Computed values

optB88-vdW predicts that TiCu2Al (space group Fm-3m) has an atomic volume of 13.8 Å3/atom. In experiments on TiCu2Al (Fm-3m), the volume is 13.66 Å³/atom (diffraction).

r2SCAN + spin-orbit coupling predicts that conduction-band electrons in AgGeSiP3 (space group Cm, No. 8) (remark: The undoped crystal's own electrons and holes change the coefficient by 10 μV/K or more up to 10²⁰ per cm³ at 300 K, up to 10²⁰ at 600 K and up to 10²⁰ at 900 K, and the second set's often at heavier doping and lower temperature too. Those values hang on the overlap, and on giving electrons and holes the same relaxation time. r2SCAN can close a real gap. HSE06 gives these bands a gap of 0.31 eV) has a maximum power factor per unit relaxation time (PF/τ) for Seebeck magnitudes ≥ 100 μV/K at 600 K of 48 ×10¹⁰ W/(m K² s).

r2SCAN gives Ti4AlSi7 (space group I-4m2) a color coordinate L* of 78, a CIELAB red-green coordinate a* of 0.00, a b* of 2 and a chroma C* of 2.

r2SCAN+rVV10 predicts that Tl2TcI4Br2 (space group C2/m) has a mean Bader effective charge QB of Tl of 0.68 e, a mean Bader effective charge QB of Tc of 1.15 e, a mean Bader effective charge QB of I of -0.38 e and a mean Bader effective charge QB of Br of -0.50 e.

r2SCAN predicts that Zr10MnSb5 (space group I422, No. 97) has a Mn spin moment magnitude (with SOC) of 3.62 Bohr magnetons.

r2SCAN predicts that Sc2Co2Zn15 (space group R-3m) has a largest local spin moment inside an integration sphere of 1.65 Bohr magnetons.

r2SCAN gives Y2AuAl2 (space group P4/mbm, No. 127) an optical dielectric constant (real part, 633 nm) of 0.23 and an ε″(633 nm) of 21.

PBEsol gives YNi3AlTl (space group Imma) an atomic volume of 15.9 Å3/atom.

r2SCAN+rVV10 predicts that NiV2Te6 (space group C2/m, No. 12) has an elastic tensor component C44 of 13.4 GPa, an elastic tensor component C55 of 12.6 GPa, an elastic tensor component C66 of 11.7 GPa, an elastic tensor component C15 of 5.7 GPa, an elastic tensor component C25 of 2.6 GPa and an elastic tensor component C35 of 3.3 GPa.

r2SCAN with HSE06 band edges predicts that monoclinic CaGa2O4 has a p-type Fermi-level pinning energy relative to the valence band maximum of 1.61 eV and an n-type pinning energy below the conduction band minimum of -0.08 eV.

r2SCAN+rVV10 gives a Ba2GeP2(11-1) slab (space group P21/c, No. 14) (top layer P, then Ba, from the bulk band edges) a VBM depth below vacuum of 2.99 eV.

r2SCAN+rVV10 predicts that Rb3Tl3HgCl8 (space group R-3m, No. 166) has a conduction-band density-of-states effective mass of 1.3 m_e, a conduction-band effective DOS at 300 K of 3.9e+19 cm⁻³, an energy separation to the next conduction band of 1.30 eV, an effective mass (holes) of 3.3 m_e, a mh* (DOS) of 5.7 m_e and an effective density of states in the valence band at 300 K of 3.4e+20 cm⁻³.